DFT results

| formula | symmetry | system | theory | result | experimental value |
|---|---|---|---|---|---|
| La₂Ir₂Au | Immm, No. 71 | - | r2SCAN | density of states at the Fermi level 0.60 per eV per atom | - |
| Ni₄Rh | I4/m, No. 87 | - | r2SCAN | density of states at the Fermi level 1.13 per eV per atom | - |
| Ga₄AlN₂As₃ | R3m, No. 160 | - | r2SCAN | a-axis lattice constant 3.671 Å; unit cell dimension c 45.49 Å; crystal density 5.244 g/cm3; avg. NN distance rNN 2.168 Å | - |
| Ba₄Pd₃Cu | Pmm2, No. 25 | - | r2SCAN | shear modulus G 13.6 GPa; elastic modulus 35.4 GPa; lateral contraction ratio ν 0.30; crystal density 6.21 g/cm3; inverse volume compressibility 28.5 GPa; universal anisotropy 0.34 | - |
| Cs₂PdIrO₆ | P3̄m1, No. 164 | - | r2SCAN | modulus of the Ir atomic spin moment with SO coupling 1.02 Bohr magnetons; modulus of the O atomic spin moment with SO coupling 0.21 Bohr magnetons | - |
| Ni₇Ga₂O₁₀ | P1̄, No. 2 | (2̄ 1 2) slab | r2SCAN+U | valence band maximum below the vacuum level 5.2 eV | - |
| La₆InSe₅ | C2/m, No. 12 | - | r2SCAN+rVV10 | worst-axis ρ0λ 26.4 ×10⁻¹⁶ Ω m² | - |
| Pr6N3S4Cl | Pnma | - | r2SCAN | cell volume per atom 23 Å³ per atom | volume = 22.11 Å³/atom (293 K, diffraction) |